First-principles data

PdCu2Zn4 (I4/mmm, #139) by r2SCAN -> Vzz(Pd) 5.31 ×10²¹ V/m², electric field gradient asymmetry η at the palladium nucleus 0.00, magnitude of e²qQ/h at the Pd site 84.7 MHz, highest nuclear quadrupole resonance frequency of palladium 25.4 MHz, Vzz(Cu) 1.90 ×10²¹ V/m², electric field gradient asymmetry η at the copper nucleus 0.14
MnFeTe2 (P-4m2, #115) by BEEF-vdW -> magnetic moment 0.99 μB/atom
Lu3Ni7B2 (P63/mmc), (10-12) surface, no spin by r2SCAN -> workfunction 3.79 eV
Na3V(BO3)(PO4) (P21/m) by r²SCAN+U -> E_form -2.50 eV atom⁻¹
Hg2OCl (C2/c) by r2SCAN -> Hg a-axis RMS displacement at 298 K 0.142 Å, rms displacement of Hg along the b axis at 298 K 0.110 Å, rms vibrational amplitude of mercury in the c direction at 298 K 0.118 Å, O a-axis RMS displacement at 298 K 0.111 Å, rms displacement of O along the b axis at 298 K 0.109 Å, rms vibrational amplitude of oxygen in the c direction at 298 K 0.117 Å
Rh4Bi4Se3S (R3, #146) by PET-OMat-S+D3(BJ) (machine-learned potential) -> V/N 20.5 Å³/atom
Ti8AlC4 (I4/m, #87) by r2SCAN -> electrical resistivity along the a axis at room temperature 87 μΩ cm, c-axis resistivity at room temperature 29 μΩ cm
manganotantalite (MnTa2O6) by r²SCAN+U -> energy above the ground-state hull 8 meV per atom, density 8.11 g/cm3, ΔEf with SOC -2.990 eV atom⁻¹; vs expt.: density 8.003 g/cm³ (manganotantalite, given as specific gravity)
V6CN2 (P312, #149) by PBEsol (remark: without LO-TO splitting) -> top zone-centre optical mode 739 cm-1
TiNbP2 (P-3m1, #164) by r2SCAN -> N(EF) 0.64 per eV per atom
K2LiCdF6 (Fm-3m) by r2SCAN -> real relative permittivity (n² − k²) at 633 nm 1.4, absorptive part ε2 of the complex permittivity for 633 nm light 0.53
Ti3PdPt2 (Cmmm, #65) by r2SCAN -> intraband plasma frequency 4.87 eV, RMS Fermi velocity 4.63 ×10⁵ m/s, ρ·λ 10.1 ×10⁻¹⁶ Ω m², ωp,min 4.23 eV, ωp,max 5.71 eV, product of resistivity and electron mean free path along the most favourable axis 7.82 ×10⁻¹⁶ Ω m²
CsAs4F13 (I-4, #82) by HSE06 -> ε_inf 2.22, refractive index n 1.49, refractive index anisotropy (Δn) 0.020, below-gap reflectance 0.039, clamped-ion polarisability 21.1 Å³ per formula unit
Mn2Ga5 (P4/mbm) by r2SCAN -> one-dimensional rms displacement of Mn atoms at 298 K 0.076 Å, one-dimensional rms displacement of Ga atoms at 298 K 0.086 Å
CuCdF4 (1 1 2) (I4/mcm, #140), terminated by F over 2 F, from the bulk band edges by r2SCAN -> conduction band minimum below the vacuum level 5.26 eV
paraelectric BaAl2O4, +2.4% biaxial strain in the (0001) plane, other dimensions held by rigid-ion Morse (force field) -> E_strain 9.614 meV per atom, ⟨σ∥⟩ (tension positive) 4.094 GPa
NaAuBr4 (P21/c) by r²SCAN+rVV10 -> in-plane effective electron mass m*e,∥ 1.2 m_0, electron density-of-states effective mass 1.1 m_0, effective density of states in the conduction band at room temperature 3e+19 cm⁻³, energy of the next conduction band above the lowest one 0.53 eV, hole mass 2.6 m_0, in-plane hole mass 2.2 m_0
Tl2HgBr4 (C2/m, #12) by r²SCAN+rVV10 -> NN Hg–Br separation 2.59 Å, NN Tl–Br separation 3.21 Å
CaSiF6 (Fm-3m, #225), CB electrons by r²SCAN + spin-orbit coupling -> thermopower at 600 K for a doping level of 1e+18 cm⁻³ -525 μV/K, thermopower at 600 K for a doping level of 1e+19 cm⁻³ -329 μV/K, thermopower at 600 K for a doping level of 1e+20 cm⁻³ -148 μV/K
K3PaSe4 (Cmmm) by r²SCAN+rVV10 shifted to the HSE06 gap -> refractive index n along [100] at λ = 589 nm 2.15, index of refraction along b at a wavelength of 589 nm 2.46, refractive index at 589 nm for light polarized along c 2.44
Sc2S3 (Fddd, #70) by r2SCAN -> ⟨q_Bader⟩(Sc) 1.88 e, ⟨q_Bader⟩(S) -1.25 e
ZnGeSe2 (P3m1, #156) by r²SCAN and r²SCAN+rVV10 -> ordinary index of refraction no (E ⊥ c) 3.337, index of refraction for c-polarized light 3.098
Ba3Y4O9 (R3, #146) by LDA -> calculated direct gap Eg,dir 3.389 eV; vs expt.: band gap 5.59 eV (powder, diffuse reflectance)
Ru2AlNi (Pmm2, #25) by r2SCAN -> e-ph coupling constant 0.305, electronic mean free path ℓ at room temperature 6.671 nm